DFT results

formula; space group; method; result; measured
C15H10KNO5; P21; r2SCAN+rVV10; "shear modulus μ 8.7 GPa; elastic modulus (E) 23.3 GPa; Poisson coefficient 0.33; D_calc 1.74 g/cm^3; bulk modulus −V(∂P/∂V) 22.5 GPa; universal elastic anisotropy (A_U) 1.6"; -
molybdenum oxide (MoO3); P63; r2SCAN+U; "shear modulus μ 54 GPa; elastic modulus (E) 131 GPa"; -
scandium iron phosphide (ScFe4P2); P42/mnm; r²SCAN; "shear modulus μ 58 GPa; elastic modulus (E) 151 GPa"; -
WIr2Al8 intermetallic; Immm; r²SCAN; "shear modulus μ 101 GPa; elastic modulus (E) 252 GPa; Poisson coefficient 0.24; D_calc 7.85 g/cm^3; bulk modulus −V(∂P/∂V) 163 GPa; universal elastic anisotropy (A_U) 0.20"; -
wurtzite ZnO; P63mc; r²SCAN; "shear modulus μ 42 GPa; elastic modulus (E) 115 GPa"; shear modulus = 45 GPa (hexagonal, polycrystal, 293 K), Young's modulus = 124 GPa (wurtzite, Voigt average from measured single-crystal stiffnesses)
potassium manganese uranium oxide (K2MnU3O11); R-3c; r2SCAN+U; "shear modulus μ 45.1 GPa; elastic modulus (E) 118 GPa; Poisson coefficient 0.31; D_calc 6.82 g/cm^3; bulk modulus −V(∂P/∂V) 97.0 GPa; universal elastic anisotropy (A_U) 0.35"; -
MgAl2TiO6; R3; r²SCAN; "shear modulus μ 118 GPa; elastic modulus (E) 300 GPa; Poisson coefficient 0.27; D_calc 3.98 g/cm^3; bulk modulus −V(∂P/∂V) 216 GPa; universal elastic anisotropy (A_U) 0.24"; -
barium zirconium sulfide (BaZrS3); Cmcm; r²SCAN; "shear modulus μ 40 GPa; elastic modulus (E) 99 GPa"; BaZrS3 (Pnma): Young's modulus = 84.2 GPa (single crystal, nanoindentation)
yttrium manganese oxide (YMnO3); P21/m; r2SCAN+U; "shear modulus μ 71.7 GPa; elastic modulus (E) 181 GPa; Poisson coefficient 0.26; D_calc 5.02 g/cm^3; bulk modulus −V(∂P/∂V) 110 GPa; universal elastic anisotropy (A_U) 1.4"; YMnO3 (hexagonal, P63cm): density = 5.14 g/cm³ (single crystal)
CuCaSeF; P4/nmm; r²SCAN; "shear modulus μ 34.3 GPa; elastic modulus (E) 89.1 GPa; Poisson coefficient 0.30; D_calc 5.13 g/cm^3; bulk modulus −V(∂P/∂V) 73.5 GPa; universal elastic anisotropy (A_U) 0.38"; -
CaMg3Zn3; P63/m; r²SCAN; "shear modulus μ 15.5 GPa; elastic modulus (E) 41.4 GPa; Poisson coefficient 0.33; D_calc 3.58 g/cm^3; bulk modulus −V(∂P/∂V) 37.9 GPa; universal elastic anisotropy (A_U) 2.3"; -
Ni5AuAl4; P4/mmm; r²SCAN; "shear modulus μ 68.9 GPa; elastic modulus (E) 183 GPa; Poisson coefficient 0.33; D_calc 8.17 g/cm^3; bulk modulus −V(∂P/∂V) 179 GPa; universal elastic anisotropy (A_U) 2.8"; -
KSrCO3F; P-6m2; r²SCAN; "shear modulus μ 23.8 GPa; elastic modulus (E) 61.7 GPa; Poisson coefficient 0.29; D_calc 3.04 g/cm^3; bulk modulus −V(∂P/∂V) 49.9 GPa; universal elastic anisotropy (A_U) 0.77"; -
CaLa6Mg2 intermetallic; C2/m; r²SCAN; "shear modulus μ 16.2 GPa; elastic modulus (E) 40.4 GPa; Poisson coefficient 0.25; D_calc 4.79 g/cm^3; bulk modulus −V(∂P/∂V) 26.4 GPa; universal elastic anisotropy (A_U) 1.1"; -
vanadium iridium phosphide (VIrP); Pnma; r²SCAN; "shear modulus μ 113 GPa; elastic modulus (E) 291 GPa; Poisson coefficient 0.28; D_calc 11.2 g/cm^3; bulk modulus −V(∂P/∂V) 221 GPa; universal elastic anisotropy (A_U) 0.13"; -
lithium nickel oxide (LiNiO2); C2/m; r2SCAN+U; "shear modulus μ 92 GPa; elastic modulus (E) 230 GPa"; -
C6H4O2N2; P-1; r2SCAN+rVV10; "shear modulus μ 6.3 GPa; elastic modulus (E) 16.2 GPa; Poisson coefficient 0.29; D_calc 1.62 g/cm^3; bulk modulus −V(∂P/∂V) 11.4 GPa; universal elastic anisotropy (A_U) 6.6"; -
CrSnF4; C2/c; r2SCAN+U; "shear modulus μ 16.7 GPa; elastic modulus (E) 42.7 GPa; Poisson coefficient 0.28; D_calc 4.72 g/cm^3; bulk modulus −V(∂P/∂V) 29.9 GPa; universal elastic anisotropy (A_U) 2.7"; -
MgSO3; R-3; r²SCAN; "shear modulus μ 39.8 GPa; elastic modulus (E) 102 GPa; Poisson coefficient 0.28; D_calc 2.94 g/cm^3; bulk modulus −V(∂P/∂V) 78.7 GPa; universal elastic anisotropy (A_U) 0.81"; -
lithium thorium iodide (Li2ThI6); P-31c; r2SCAN+rVV10; "shear modulus μ 9 GPa; elastic modulus (E) 24 GPa"; -
Cs3GeS3; C2/m; r2SCAN+rVV10; "shear modulus μ 11.9 GPa; elastic modulus (E) 30.1 GPa; Poisson coefficient 0.27; D_calc 3.91 g/cm^3; bulk modulus −V(∂P/∂V) 21.2 GPa; universal elastic anisotropy (A_U) 0.45"; -
Mn2Zn6Ge; C2/m; r²SCAN; "shear modulus μ 47.0 GPa; elastic modulus (E) 119 GPa; Poisson coefficient 0.27; D_calc 7.42 g/cm^3; bulk modulus −V(∂P/∂V) 86.7 GPa; universal elastic anisotropy (A_U) 0.16"; -
TiCaTeO6; P312; r²SCAN; "shear modulus μ 54 GPa; elastic modulus (E) 139 GPa"; -
calcium ruthenium rhodium silicide (CaRuRhSi2); I-4m2; r²SCAN; "shear modulus μ 78.0 GPa; elastic modulus (E) 195 GPa; Poisson coefficient 0.25; D_calc 5.96 g/cm^3; bulk modulus −V(∂P/∂V) 126 GPa; universal elastic anisotropy (A_U) 0.38"; -
bismuth gold oxide (Bi3AuO6); P2/m; r²SCAN; "shear modulus μ 30.9 GPa; elastic modulus (E) 83.2 GPa; Poisson coefficient 0.34; D_calc 9.87 g/cm^3; bulk modulus −V(∂P/∂V) 81.3 GPa; universal elastic anisotropy (A_U) 2.0"; -
C26H16CuN4O4; P-1; r2SCAN+rVV10; "shear modulus μ 7.9 GPa; elastic modulus (E) 20.8 GPa; Poisson coefficient 0.32; D_calc 1.62 g/cm^3; bulk modulus −V(∂P/∂V) 11.9 GPa; universal elastic anisotropy (A_U) 29"; -
Sr3Ir; Pnma; r²SCAN; "shear modulus μ 13 GPa; elastic modulus (E) 33 GPa"; -
Ca3TeSe2; Immm; r2SCAN+rVV10; "shear modulus μ 33.1 GPa; elastic modulus (E) 81.0 GPa; Poisson coefficient 0.22; D_calc 4.03 g/cm^3; bulk modulus −V(∂P/∂V) 48.8 GPa; universal elastic anisotropy (A_U) 0.42"; -
Tl2O; R-3m; r2SCAN+rVV10; "shear modulus μ 13.8 GPa; elastic modulus (E) 35.7 GPa; Poisson coefficient 0.30; D_calc 10.4 g/cm^3; bulk modulus −V(∂P/∂V) 27.3 GPa; universal elastic anisotropy (A_U) 0.63"; density = 10.36 g/cm³ (rhombohedral)
HfVSi; P4/nmm; r²SCAN; "shear modulus μ 80 GPa; elastic modulus (E) 207 GPa"; -
CuAuAl intermetallic; I4mm; r²SCAN; "shear modulus μ 40.1 GPa; elastic modulus (E) 110 GPa; Poisson coefficient 0.38; D_calc 11.1 g/cm^3; bulk modulus −V(∂P/∂V) 147 GPa; universal elastic anisotropy (A_U) 4.9"; -
thallium zinc tin telluride (Tl2ZnSnTe4); I-42m; r²SCAN; "shear modulus μ 13 GPa; elastic modulus (E) 34 GPa"; -